Simulation summary

coesite (O2Si) (space group C2/c), biaxial ε_∥ = -1%, (010) plane | B3LYP | calculated minimum direct energy gap: 8.363 eV; vs experiment: unstrained O2Si (P42/mnm): optical gap 8.75 eV (single crystal, 290 K, optical absorption threshold)
IrLaO6Y (space group P-31c) | r2SCAN | E_f: -2.43 eV/atom
Sc2CrRh9 (space group P4/mmm) | r2SCAN | E_f: -0.47 eV/atom
Al9La3Zn2 (space group Immm) | r2SCAN | resistivity × MFP, worst axis: 27.0 ×10⁻¹⁶ Ω m²
Ba3CaO9Te2 (space group P-3m1) | r2SCAN | single-crystal elastic constant C11: 204 GPa | single-crystal elastic constant C12: 72.7 GPa | single-crystal elastic constant C13: 74.1 GPa | single-crystal elastic constant C33: 193 GPa | single-crystal elastic constant C44: 73.9 GPa | single-crystal elastic constant C14: -8.9 GPa
Al2MnNiPd2Ti2 (space group P-4m2) | r2SCAN | number of electrons in occupied 4d states per Pd atom: 9.2 | centre of gravity of the occupied Pd 4d states with respect to the Fermi energy: -4.61 eV | number of electrons in occupied 3p states per Al atom: 2.6 | centre of gravity of the occupied Al 3p states with respect to the Fermi energy: -3.54 eV
Au3TiZn2(110) (space group P4/mmm), 4.3 Å thick film | PBEsol | WF: 4.45 eV
cubic KO3Ta, shear strain of +1.2% between the [001] and [110] directions | HSE06 | lowest optical phonon frequency at Γ (imaginary shown as negative): -42.14 1/cm
β-Mg2Si, [111] axis strained uniaxially by +2.4% | PBEsol+D3(BJ) | lowest optical phonon frequency at Γ (imaginary shown as negative): 276.6 1/cm
Ca3Zn2In3 (space group Cmcm) | r2SCAN | resistivity × MFP, worst axis: 30.3 ×10⁻¹⁶ Ω m²
Au4Pd4Zn (space group I4/mmm) | r2SCAN | average imaginary part of the interband relative permittivity (800–2500 nm): 24
AlLiMg2N4Sr2 (space group P21/m) | PBEsol ΔSCF, scaled to measurement | estimated lowest 4f→5d absorption energy of Ce³⁺: 1.95 eV
O8Sn3Zn2 (space group C2/m), positive charge carriers (holes) | HSE06 + SOC | Seebeck coefficient (1e+18 cm⁻³ doping, 300 K): 737 μV/K | Seebeck coefficient (1e+19 cm⁻³ doping, 300 K): 538 μV/K | Seebeck coefficient (1e+20 cm⁻³ doping, 300 K): 342 μV/K | Seebeck coefficient (1e+21 cm⁻³ doping, 300 K): 160 μV/K
Fe2IrSc6 (space group Immm) | r2SCAN | electronic density of states N(E_F) with SO coupling: 0.85 per eV per atom | atomisation energy per atom including spin-orbit effects: 4.67 eV/atom
Bi2Pb4S7 (space group R-3m) | HSE06 | calculated monolayer band gap: 1.03 eV
EuScGe (space group I4/mmm) | r2SCAN | average Bader charge of Eu: 1.19 e | average Bader charge of Sc: 1.02 e | average Bader charge of Ge: -2.22 e
CuGa6Y (space group P4/mmm) | r2SCAN | Im ε_inter at ħω = 3 eV: 23 | Im ε_inter at ħω = 5 eV: 6.3
AgBiO8W2 (space group I-4) | r2SCAN (remark: signs depend on the cell's orientation) | ionic contribution to the Pockels coefficient r51: 2.84 pm/V | ionic contribution to the Pockels coefficient r41: -2.89 pm/V | ionic contribution to the Pockels coefficient r13: 0.09 pm/V | ionic contribution to the Pockels coefficient r63: -0.13 pm/V
AuCu2Ni (space group I4/mmm) | r2SCAN | mean Bader basin volume V_Bader of Ni: 11.3 Å3 | mean Bader basin volume V_Bader of Cu: 10.9 Å3 | mean Bader basin volume V_Bader of Au: 17.6 Å3
Ni2P2Zr (space group I4/mmm), (100)-plane biaxial strain: +1%, cell clamped out of plane | PBEsol (remark: without LO-TO splitting) | highest Γ-point phonon frequency: 414 1/cm
Au2Ba5In(102) (space group I4/mcm), Au-terminated, with Ba beneath | r2SCAN | outward relaxation of surface Au atoms relative to the slab center: -0.35 Å
Ag4AlZn15 (space group P4/mmm) | r2SCAN | ratio of absorption cross-section to particle volume for a small sphere suspended in water at wavelengths of 400 to 700 nm: 8.6 μm²/μm³ | ratio of absorption cross-section to particle volume for a small sphere suspended in water at wavelengths of 700 to 1350 nm: 1.1 μm²/μm³
Co3Rh2 (space group I4/mmm) | LDA | average DOS within approximately ±0.4 eV of the Fermi level: 1.470 states/eV per atom | spin polarisation near the Fermi level: -15.99 % | maximum local spin moment: 1.575 μB
Sr2CuO2Cl (space group R-3m) | PET-MAD-S 1.6+D3(BJ) (machine-learned potential) | stiffness matrix element C44: 18.37 GPa | Poisson's ratio (Voigt–Reuss–Hill average): 0.340 | longitudinal wave velocity of the polycrystalline aggregate: 4.584 km s⁻¹ | transverse acoustic velocity v_T in polycrystalline form: 2.259 km s⁻¹ | Θ_D (elastic): 273.4 K
ordered AlSb0.75As0.25 (space group P-43m), positive charge carriers (holes) | HSE06 + SOC | maximum S²σ/τ at 300 K: 5.6 ×10¹⁰ W/(m K² s) | maximum S²σ/τ at 600 K: 18 ×10¹⁰ W/(m K² s) | maximum S²σ/τ at 900 K: 40 ×10¹⁰ W/(m K² s)
F6MgPd (space group R-3) | r2SCAN | rigidity modulus: 32.8 GPa | tensile modulus: 76.9 GPa | Poisson's coefficient ν: 0.17 | mass density: 4.23 g/cm^3 | bulk modulus under hydrostatic loading: 35.3 GPa | A_U: 2.7; vs experiment: density 4.21 g/cm³ (LiSbF6 type, X-ray)
As2CaIn2 (space group R-3m), for T = 300 K | r²SCAN+rVV10 | 50% quantile of the κ_L-weighted phonon frequency distribution for a 100 nm grain size: 57 1/cm | 90% quantile of the κ_L-weighted phonon frequency distribution for a 100 nm grain size: 157 1/cm
Ba6MgZnS8 (space group R32) | r²SCAN+rVV10 | calculated minimum direct energy gap: 2.370 eV
Mg4PtSi2 (space group R-3m) | r2SCAN | wavelength of the reflectance dip: 630 nm | dip reflectance: 36 %
I3LiZn (space group Cmc21) | HSE06+D3 | calculated min. direct gap: 4.02 eV | calculated electronic band gap E_g with SOC included: 3.65 eV | mass density: 4.88 g/cm^3 | energy above the lowest-energy combination of other phases: 8 meV atom⁻¹
Ba3P4 (110) on top of magnesium oxide (100) | r²SCAN+rVV10 with HSE06 band edges | valence band offset ΔE_v (positive if lower in the substrate): 3.01 eV | conduction band offset ΔE_c (positive if lower in the substrate): -2.62 eV
Zr2O(AsO4)2 (space group Cmce), at 600 K | r2SCAN | frequency at 50% cumulative lattice thermal conductivity: 84 1/cm | frequency at 90% cumulative lattice thermal conductivity: 394 1/cm